Calculated properties

HSE06 predicts that N on O's site in SrGeO3 in P-1 (site 2i at 0.31 0.63 0.67) has a transition level ε(3+/+) measured from the VBM of 0.94 eV, a transition level ε(3+/+) measured down from the CBM of 4.31 eV, a transition level ε(+/0) measured from the VBM of 1.87 eV, a transition level ε(+/0) measured down from the CBM of 3.38 eV, a transition level ε(0/−) measured from the VBM of 2.31 eV and a transition level ε(0/−) measured down from the CBM of 2.93 eV.
r2SCAN+rVV10 gives AsBiSr2Zn in Cmc2_1 a Bi rms displacement from equilibrium along a, ⟨u_a²⟩^(1/2), at 298 K of 0.097 Å, a root-mean-square displacement of bismuth atoms along b at 298 K of 0.105 Å, an rms thermal displacement of Bi atoms parallel to c at 298 K of 0.110 Å, an As rms displacement from equilibrium along a, ⟨u_a²⟩^(1/2), at 298 K of 0.090 Å, a root-mean-square displacement of arsenic atoms along b at 298 K of 0.109 Å and an rms thermal displacement of As atoms parallel to c at 298 K of 0.101 Å.
r2SCAN+rVV10 predicts that AuCu2F8 in P-1 has a mean phonon frequency ⟨ω⟩ for Cu atoms of 242 cm-1, a mean phonon frequency ⟨ω⟩ for Au atoms of 143 cm-1 and a mean phonon frequency ⟨ω⟩ for F atoms of 303 cm-1.
r2SCAN gives Sc5Se4 in I4/m a net spin moment of 0.0 μ_B/atom.
r2SCAN gives NaAuF5 in P-1 an energy above the convex hull of 23 meV per atom, a cohesive energy of 3.00 eV/atom, a mass per unit volume of 5.23 g/cm3 and a formation energy with SOC of -1.756 eV/atom.
r2SCAN gives RhRuSc4 in P4/mmm a dip position in the reflection spectrum of 460 nm and a reflectivity at the dip wavelength of 38 %.
PBEsol gives GeSi3 in P-6m2 a Hill-averaged shear modulus G_H of 58.61 GPa, a Young's modulus (Voigt–Reuss–Hill average) of 143.8 GPa, an elastic tensor component C11 of 176.0 GPa, an elastic tensor component C12 of 50.58 GPa and an elastic tensor component C13 of 33.44 GPa.
r2SCAN gives Am6O12Sc in R-3 (remark: metallic, and in good metals electrons carry most of the heat) a Pugh's ductility index (B/G) of 2.49, a longitudinal wave speed c_L of 4.86 km s⁻¹, a transverse wave speed c_T of 2.48 km s⁻¹, a Debye-averaged speed of sound of 2.78 km s⁻¹, a Debye temperature (Θ_D) of 341 K and a lower limit of lattice thermal conductivity of 0.93 W m-1 K-1.
r2SCAN gives Al3NbTi4 in P4/mmm a modulus of rigidity of 46.8 GPa, a modulus of elasticity of 125 GPa, a Poisson's ratio (μ) of 0.34, a mass per unit volume of 4.63 g/cm3, a bulk modulus of 128 GPa and a universal anisotropy index A^U of 14.
PBEsol predicts that ScIrGa2 in Cmcm (+3% uniaxial strain along [010], other dimensions held) has a frequency of the lowest Γ-point optical mode (negative values denote imaginary frequencies) of 61.40 cm-1.
r2SCAN+rVV10 predicts that Na2NpScTe4 in P2/m has a hole mass 11° off the a-axis of 0.66 m_0, a hole effective mass at 11 degrees from the direction perpendicular to the ab plane of 2.0 m_0 and a hole mass along the b-axis of 2.1 m_0.
HSE06 predicts that dimagnesium silicate in Fd-3m has a bulk modulus calculated with the HSE06 hybrid functional of 190 GPa, a modulus of rigidity from HSE06 of 126 GPa and a modulus of elasticity (HSE06) of 310 GPa. Experiment gives it a bulk modulus of 166 GPa (ringwoodite, adiabatic, hydrous with 2.30 wt% H2O, Brillouin) and a shear modulus of 120 GPa (ultrasonics). Experiment gives Mg2SiO4 (orthorhombic, Pnma) a Young's modulus of 201 GPa (polycrystal, 293 K).
PET-OMat-S (machine-learned potential) gives calcium pyroantimonate in C2/m (remark: without LO-TO splitting) a highest optical phonon frequency at Γ of 808 cm-1.
r2SCAN predicts that Cd4BeS5 in I-4 has a mean phonon frequency ⟨ω⟩ for Cd atoms of 100 cm-1, a mean phonon frequency ⟨ω⟩ for Be atoms of 449 cm-1 and a mean phonon frequency ⟨ω⟩ for S atoms of 256 cm-1.
r2SCAN gives Al3IrTi2 in P6_3/mmc a density of electronic states at ε_F of 0.51 per eV per atom.
HSE06 gives NaO8Se2Tl in C2/m a computed smallest direct band-gap energy E_g,dir of 3.43 eV, a computed band gap with SOC of 3.30 eV and a computed smallest same-k valence-to-conduction gap with SOC of 3.44 eV.
r2SCAN+U+rVV10 predicts that MoHC2O3Cl6 in P-1 has an E_VBM − E_VBM(opposite spin) of 0.55 eV and an energy separation between the spin-up and spin-down conduction band minima of 0.10 eV.
MS2 gives CuGaIrPd in F-43m (at p = 10 GPa) a mean density of states in a window of roughly ±0.2 eV centred on E_F of 0.341 states/eV per atom and an avg. Fermi velocity v_F of 5.772 10⁵ m/s.
r2SCAN with HSE06 band edges predicts that substitutional zirconium on the lanthanum site (Zr(La)) in As3LaZn3 in Pnma (remark: further charges may be stable) has a transition level ε(+/0) measured from the VBM of 0.41 eV and a transition level ε(+/0) measured down from the CBM of 0.03 eV.
r2SCAN predicts that Ga2La2Sc in C2/m has a d(log moment)/d(log volume) of 2.45 and a bulk modulus of 47.7 GPa.
PBEsol predicts that antiperovskite tetrairon mononitride (remark: in its own antiferromagnetic order) has a net spin moment of 0.0 μ_B/atom. As measured, it has a saturation moment per atom of 1.77 μB.
r2SCAN predicts that Ca2O4Pt in Cmmm has a mean force-constant self-term for Ca of 147 N/m, a mean force-constant self-term for Pt of 596 N/m and a mean force-constant self-term for O of 194 N/m.
r2SCAN predicts that Ba2PtRh3Sn4 in P-4m2 has a formation energy of -0.7 eV/atom.
r2SCAN gives the (100) Heusler InPd2Ti surface (TiIn termination above 2 Pd) a WF of 4.0 eV.